Simulation summary

KCuC2 [P42/mmc] / optB88-vdW (remark: without LO-TO splitting) / highest zone-center phonon frequency 1970 cm⁻¹ [experimental value: highest zone-centre phonon = 1959 cm⁻¹ (powder, Raman)]
sodium lutetium sulfide (NaLuS2) [R-3m], (0001) plane strained biaxially by -1.5% / hybrid DFT (HSE06) / theoretical band gap 3.12 eV
CdAlSbTe [R3m], at 300 K / r²SCAN+rVV10 / lattice thermal conductivity 8.2 W/(m K) / isotopically pure lattice thermal conductivity 8.4 W/(m K) / lattice thermal conductivity in 100 nm grains 4.4 W/(m K) / lattice thermal diffusivity 6.6 mm²/s / isochoric heat capacity 1.24 MJ/(m³ K) / heat capacity weighted anharmonic linewidth percent of frequency 1.0
AlZn [P4/nmm] / DFT (r2SCAN) (remark: metallic, and in good metals electrons carry most of the heat) / bulk over shear modulus 2.13 / longitudinal sound speed 5.41 km/s / transverse sound speed 2.90 km/s / mean sound speed 3.24 km/s / Debye temperature 390 K / minimum lattice thermal conductivity 1.0 W/(m K)
Cs2PbZn2Te4 [C2/m] / r²SCAN+rVV10 / formation energy -0.83 eV per atom
CdHgS2 [P3m1] / hybrid DFT (HSE06) / theoretical smallest direct gap 1.078 eV
GeNb5 [P2/m] / hybrid DFT (HSE06) / density of states within about 0.4 eV of the Fermi level 0.617 states/eV per atom
Ti5Fe3 [P4/mmm] / DFT (r2SCAN) / volume 13.7 Å³ per atom
AgCsF3 [I4/mmm] / DFT (r2SCAN) / formation energy -2.08 eV per atom
cadmium hexacyanoosmate(II) (Cd2Os(CN)6) [P-31m], evaluated at temperature T = 300 K / DFT (r2SCAN) / frequency below which heat is carried in 100 nm grains (50%) 46 cm-1 / frequency below which heat is carried in 100 nm grains (90%) 125 cm-1
BrHOSr [P63mc], Cl substituting for O, substituted fraction x = 1/8 / DFT-PBEsol (remark: doubtful: differences from other cells or methods may come from unequal k-meshes, smearings or other settings) / largest spin moment on one atom 0.650 μB
Au4Br5Cs4I7 [Cmm2] / DFT (r2SCAN) / mean distance from I to its nearest neighbour 2.699 Å
RaLuAgS3 [C2/m] / DFT (r2SCAN) / distance to the next valence band 0.47 eV
AsBrCd2 [I-42d] / hybrid DFT (HSE06) / theoretical least direct gap 1.45 eV / theoretical band gap with spin-orbit coupling 1.37 eV
BiK3O9Ta2 [P-3m1] / DFT (r2SCAN) / electrons per atom (filled shells, Ta 5d) 2.4 / band centre from the valence band top (filled shells, Ta 5d) -3.55 eV / electrons per atom (filled shells, O 2p) 5.0 / band centre from the valence band top (filled shells, O 2p) -2.11 eV
HgZnS2 [Cm], holes / HSE06+SOC / Seebeck coefficient at 900 K (doping 1e+18 per cm³) 689 μV/K / Seebeck coefficient at 900 K (doping 1e+19 per cm³) 491 μV/K / Seebeck coefficient at 900 K (doping 1e+20 per cm³) 301 μV/K / Seebeck coefficient at 900 K (doping 1e+21 per cm³) 141 μV/K
Mg2V2O7 [P-1], V 2p3/2 core level / hybrid DFT (HSE06) / binding energy from the valence band top 514.22 eV
Ag2Au2Bi [C2/m] / DFT (r2SCAN) / interband ε2 (3 eV) 10 / interband ε2 (5 eV) 5.2
CrLi3S6U2 [P-1] / DFT (r2SCAN) / hole mass (at 5° from [011]) 0.96 m_e / hole mass (at 15° from [01−1]) 2.2 m_e / hole mass (at 16° from the normal to the bc plane) 9.2 m_e
Fd-3m SrPd2(110) on F-43m SiGe(110) / r²SCAN+rVV10 (remark: this method failed a lab check: work of separation) / work of separation 2.62 J/m²
caesium hexafluorozirconate (Cs2ZrF6) [P-3m1], Sr substituting for Cs / r²SCAN with HSE06 band edges (remark: further charges may be stable) / zero phonon line (hole capture at charge 0) 7.12 eV / relaxation energy (hole capture at charge 0) 1.63 eV / mean phonon energy (hole capture at charge 0) 48 meV / classical barrier to nonradiative capture (hole capture at charge 0) 4.63 eV / emission peak if radiative (hole capture at charge 0) 5.49 eV / emission width at 300 K (hole capture at charge 0) 0.77 eV
Zr2Pt2AlBi [I-42d], at 300 K / DFT (r2SCAN) / median free path (heat carriers) 120 nm / median speed (heat carriers) 2.3 km/s / median lifetime (heat carriers) 43 ps
cubic YPt3(111) on a rock-salt LiI(100) substrate / r²SCAN+rVV10 (remark: this method failed a lab check: work of separation) / work of separation 0.811 J/m²
Au6Zn5Zr [Cmmm] / DFT (r2SCAN) / unscreened plasma energy of free electrons 5.24 eV / least unscreened plasma energy over polarisations 3.99 eV / lowest plasmon 11.65 eV / plasmonic quality −ε1/ε2 at 633 nm 0.47 / sunlight absorbed by an opaque piece 29 % / daylight through a 10 nm film 17 %
LiTa3O8 [P21/c] / r²SCAN+rVV10 / density 8.31 g/cm³ / energy above competing phases -10 meV/atom / cohesive energy 7.20 eV/atom
ScPt2Ag [P4/mmm] / DFT-PBEsol / density of states within about 0.4 eV of the Fermi level 0.187 states/eV per atom
Hf5K4O12 [P-3m1], neutral O-site vacancy / DFT (r2SCAN) / change of the net moment by a vacancy 0.00 μB
CrMo3V4 [P4/mmm] / DFT (r2SCAN) / unscreened plasma energy of free electrons 6.42 eV / least unscreened plasma energy over polarisations 5.26 eV / lowest plasmon 11.20 eV / sunlight absorbed by an opaque piece 35 % / daylight through a 10 nm film 14 % / width of hyperbolic range 0.00 eV
LaMgPt2Si2 [P-3m1] / DFT (r2SCAN) / absorption of a small sphere in water (400 to 700 nm) 21 μm²/μm³ / absorption of a small sphere in water (700 to 1350 nm) 6.7 μm²/μm³
Sc4Hf2Sn3C3 [C2/c] / DFT (r2SCAN) / resistivity times mean free path along worst axis 95.8 ×10⁻¹⁶ Ω m²
NTiZr [C2/m] / PET-OMat-S (machine-learned potential) / volume 14.5 Å³ per atom
CuSH [P21] / r²SCAN+rVV10 / quadrupole coupling size (H) 0.133 MHz / highest NQR line (H) 0.101 MHz / field gradient Vzz (S) 12.8 ×10²¹ V/m² / field gradient's asymmetry (S) 0.43 / quadrupole coupling size (S) 21.6 MHz / highest NQR line (S) 11.1 MHz